## K2MgTe2 [Ibam]
hybrid DFT (HSE06) results
theoretical minimum vertical gap between the valence and conduction bands: 3.41 eV
theoretical band gap in the presence of spin-orbit coupling: 3.16 eV

## V2AlTlO8 [C2/m]
hybrid DFT (HSE06) results
theoretical minimum vertical gap between the valence and conduction bands: 3.70 eV
theoretical band gap in the presence of spin-orbit coupling: 3.53 eV
theoretical min. direct gap (incl. SOC): 3.70 eV

## NpMg2NaO6 [R3]
DFT (r2SCAN) results
theoretical minimum vertical gap between the valence and conduction bands: 1.43 eV
theoretical band gap in the presence of spin-orbit coupling: 1.12 eV

## strontium selenite (SrSeO3) [P21/m]
GW (G0W0 from r2SCAN) results
theoretical minimum vertical gap between the valence and conduction bands: 6.44 eV
quasi-particle pole strength at the valence band top: 0.79
quasiparticle renormalization factor Z at the CBM: 0.83
theoretical band gap in the presence of spin-orbit coupling: 6.43 eV
theoretical min. direct gap (incl. SOC): 6.43 eV

## U3AgRb2S8 [Cm]
hybrid DFT (HSE06) results
theoretical minimum vertical gap between the valence and conduction bands: 1.11 eV

## La2TiO5 [Pnma]
hybrid DFT (HSE06) results
theoretical minimum vertical gap between the valence and conduction bands: 5.33 eV
theoretical band gap in the presence of spin-orbit coupling: 5.19 eV
mass density: 5.47 g/cm^3
decomposition energy ΔE_d (compound minus competing phases): -38 meV per atom
experimental value: density 5500 kg/m³

## URb6S6 [R-3]
hybrid DFT (HSE06) results
theoretical minimum vertical gap between the valence and conduction bands: 2.42 eV
theoretical band gap in the presence of spin-orbit coupling: 2.14 eV
theoretical min. direct gap (incl. SOC): 2.14 eV

## rhombohedral Bi2Te3 [R-3m]
optB86b-vdW results
theoretical minimum vertical gap between the valence and conduction bands: 0.31 eV
experimental value: smallest direct gap 0.18 eV

## Mn4CaSr6O13 [P21]
r2SCAN+U results
theoretical minimum vertical gap between the valence and conduction bands: 2.42 eV

## HgPb2O2IBr [Cm]
hybrid DFT (HSE06) results
theoretical minimum vertical gap between the valence and conduction bands: 3.23 eV
theoretical band gap in the presence of spin-orbit coupling: 2.45 eV
theoretical min. direct gap (incl. SOC): 2.82 eV

## defect chalcopyrite SnHg2Se4 [I-4]
hybrid DFT (HSE06) results
theoretical minimum vertical gap between the valence and conduction bands: 1.09 eV
mass density: 6.78 g/cm^3
decomposition energy ΔE_d (compound minus competing phases): -3 meV per atom
experimental value: density 7.03 g/cm³ (thiogallate (defect chalcopyrite), directly measured density)

## SnAgLaSe3 [P21/m]
hybrid DFT (HSE06) results
theoretical minimum vertical gap between the valence and conduction bands: 1.82 eV
theoretical band gap in the presence of spin-orbit coupling: 1.62 eV
theoretical min. direct gap (incl. SOC): 1.79 eV

## Ag2SrGeSeS3 [P1]
hybrid DFT (HSE06) results
theoretical minimum vertical gap between the valence and conduction bands: 1.46 eV
theoretical band gap in the presence of spin-orbit coupling: 1.25 eV

## InLa5S8 [I-4]
DFT (r2SCAN) results
theoretical minimum vertical gap between the valence and conduction bands: 1.44 eV

## MgHfN2 [I41/amd]
r2SCAN+rVV10 results
theoretical minimum vertical gap between the valence and conduction bands: 1.15 eV

## MnTlSbI6 [P312]
hybrid DFT (HSE06) results
theoretical minimum vertical gap between the valence and conduction bands: 2.69 eV
theoretical band gap in the presence of spin-orbit coupling: 2.29 eV

## scandium sesquioxide (Sc2O3) [R-3]
hybrid DFT (HSE06) results
theoretical minimum vertical gap between the valence and conduction bands: 5.96 eV
theoretical band gap in the presence of spin-orbit coupling: 5.90 eV
experimental value: Sc2O3 (Ia-3): optical gap 5.65 eV (polycrystal, Tauc analysis of the UV absorption edge); Sc2O3 (bixbyite, Ia-3): band gap 6.3 eV

## WMn2Ba8Li2Te3O24 [R3m]
r2SCAN+U results
theoretical minimum vertical gap between the valence and conduction bands: 0.96 eV

## FeMgSi2O6 [C2/c]
hybrid DFT (HSE06) results
theoretical minimum vertical gap between the valence and conduction bands: 3.48 eV

## CaGa2Si2O8 [C2/c]
hybrid DFT (HSE06) results
theoretical minimum vertical gap between the valence and conduction bands: 5.84 eV

## cubic dimagnesium stannide
B3LYP results
theoretical minimum vertical gap between the valence and conduction bands: 2.31 eV
experimental value: smallest direct gap 1.2 eV

## Zr3TiO8 [Ia-3]
hybrid DFT (HSE06) results
theoretical minimum vertical gap between the valence and conduction bands: 4.53 eV
theoretical band gap in the presence of spin-orbit coupling: 4.46 eV
mass density: 5.74 g/cm^3
decomposition energy ΔE_d (compound minus competing phases): 112 meV per atom

## C16H13BrO4 [P-1]
hybrid DFT (HSE06) results
theoretical minimum vertical gap between the valence and conduction bands: 3.53 eV
theoretical band gap in the presence of spin-orbit coupling: 3.50 eV

## KAs4O6I [P6/mmm]
r2SCAN+rVV10 results
theoretical minimum vertical gap between the valence and conduction bands: 3.56 eV
theoretical band gap in the presence of spin-orbit coupling: 2.97 eV

## Cs2Ba2US6 [C2/m]
hybrid DFT (HSE06) results
theoretical minimum vertical gap between the valence and conduction bands: 2.43 eV
theoretical band gap in the presence of spin-orbit coupling: 2.20 eV
theoretical min. direct gap (incl. SOC): 2.20 eV

## Mg3K2S4 [P2/c]
hybrid DFT (HSE06) results
theoretical minimum vertical gap between the valence and conduction bands: 4.34 eV
theoretical band gap in the presence of spin-orbit coupling: 4.21 eV

## Cu2SrO2 [I41/amd]
HSEsol results
theoretical minimum vertical gap between the valence and conduction bands: 3.09 eV
experimental value: band gap 3.3 eV (tetragonal, direct)

## TiInPSe5 [C2/m]
r2SCAN+rVV10 results
theoretical minimum vertical gap between the valence and conduction bands: 0.44 eV

## B14O [R3m]
hybrid DFT (HSE06) results
theoretical minimum vertical gap between the valence and conduction bands: 2.61 eV

## Rb3TlV2O8 [P-3m1]
hybrid DFT (HSE06) results
theoretical minimum vertical gap between the valence and conduction bands: 4.06 eV
theoretical band gap in the presence of spin-orbit coupling: 4.07 eV
theoretical min. direct gap (incl. SOC): 4.07 eV

## C13H21NO2S2 [P21]
r2SCAN+rVV10 results
theoretical minimum vertical gap between the valence and conduction bands: 4.25 eV

## C4H6FeO6 [P212121]
hybrid DFT (HSE06) results
theoretical minimum vertical gap between the valence and conduction bands: 3.74 eV